Simulation summary

At the r2SCAN+U level, BaCr(PO4)2 in C2/m (at 300 K) shows a lattice thermal conductivity of 3.2 W/(m K), a lattice thermal conductivity κl in the absence of isotopic disorder of 3.2 W/(m K), a κL at 100 nm grain size of 2.6 W/(m K), a phonon thermal diffusivity Dph of 1.6 mm²/s, a CV of 2.08 MJ/(m³ K) and a mode-heat-capacity-weighted average anharmonic linewidth as a percentage of frequency of 2.3.
At the DFT-PBEsol level, CuZn2Si in Pmm2 shows a calculated band gap of 0.00 eV.
According to PBE+D3, L21 InNi₂Ti has a lattice constant a of 6.050 angstrom. In experiments on it, a = 6.098 Å (X-ray diffraction).
At the DFT (r2SCAN) level, the barium manganese arsenide BaMn₂As₂ in #139 shows a K0 of 50 GPa.
According to r2SCAN+rVV10, As₂GeLa₄Te in #10 (remark: metallic, and in good metals electrons carry most of the heat) has a bulk modulus divided by modulus of rigidity of 1.73, a P-wave velocity VP of 4.35 km/s, a transverse speed of sound of 2.49 km/s, an average speed of sound of 2.76 km/s, a TD of 263 K and a minimum lattice thermal conductivity κ_min of 0.53 W/(m K).
According to DFT-PBEsol, body-centered tetragonal NbO₂ in #88 (at 6 GPa) (remark: without LO-TO splitting) has a highest Γ-point phonon frequency of 787 cm-1.
At the hybrid DFT (HSE06) level, a substitutional P impurity at the O site in strontium gallium tantalum oxide Sr₂GaTaO₆ in #225 (1 in 18) (remark: doubtful: the cell's symmetry or starting geometry may have kept it from a lower structure) shows a substitution energy of 7.37 eV.
At the r2SCAN+SOC level, In₂MgSSeTe₂ in #7 (remark: doubtful: it includes the strain energy of another functional's geometry) shows an E_rel (reference: P1 ordering, 67% unlike pairs) of 12.15 meV/atom.
At the HSE06 + SOC level, n-type carriers in As₄CdMgSi₂ in #82 shows a highest power factor normalised by the relaxation time at room temperature of 12 ×10¹⁰ W/(m K² s), a highest power factor normalised by the relaxation time at 600 K of 41 ×10¹⁰ W/(m K² s) and a highest power factor normalised by the relaxation time at 900 K of 78 ×10¹⁰ W/(m K² s).
At the DFT (r2SCAN) level, the strontium scandium oxide Sr₂Sc₂O₅ in #46 shows a net magnetization of 0.00 Bohr magnetons per atom.
According to DFT (r2SCAN), the Ba-Ag-Au compound BaAg₃Au₂ in #191 has a plasma frequency ωp of 5.52 eV, a root mean square (RMS) electron velocity on the Fermi surface of 6.84 ×10⁵ m/s, a ρ0 × λ of 14.2 ×10⁻¹⁶ Ω m², a lowest free-carrier plasma energy of 4.00 eV, a max. plasma freq. of 7.72 eV and a best-axis ρλ of 8.55 ×10⁻¹⁶ Ω m².
According to DFT (r2SCAN), AlCuGeS₄ in #82 (at 300 K) has a frequency at which the normalised accumulated lattice thermal conductivity for 100 nm crystallites reaches 50% of 61 cm-1 and a frequency at which the normalised accumulated lattice thermal conductivity for 100 nm crystallites reaches 90% of 109 cm-1.